DFT results

face-centered cubic zirconium / PET-MAD-S 1.6 (machine-learned potential) / polycrystalline longitudinal sound velocity 3.846 km/s / polycrystalline shear wave velocity 1.615 km/s / Debye characteristic temperature from elastic data 189.5 K; vs observed: Zr (P63/mmc): transverse speed of sound = 2.25 km/s (polycrystal, 293 K); Zr (hexagonal, P63/mmc): longitudinal speed of sound = 4650 m/s (298 K); Zr (α (hcp), P63/mmc): Debye temperature = 291 K
half-Heusler niobium iron antimonide / GGA-PBEsol / polycrystalline longitudinal sound velocity 5.843 km/s / polycrystalline shear wave velocity 3.150 km/s / Debye characteristic temperature from elastic data 407.1 K; vs observed: Debye temperature = 375 K (polycrystal, calorimetric, C/T vs T² fit below 11 K)
LiIrIn2 (Fm-3m) / PET-OMAD-S (machine-learned potential) / polycrystalline longitudinal sound velocity 3.883 km/s / polycrystalline shear wave velocity 1.887 km/s / Debye characteristic temperature from elastic data 246.8 K
B1 calcium selenide, (001) biaxial strain, ε = +1.2% / GGA-PBEsol / polycrystalline longitudinal sound velocity 4.911 km/s / polycrystalline shear wave velocity 2.949 km/s / Debye characteristic temperature from elastic data 329.1 K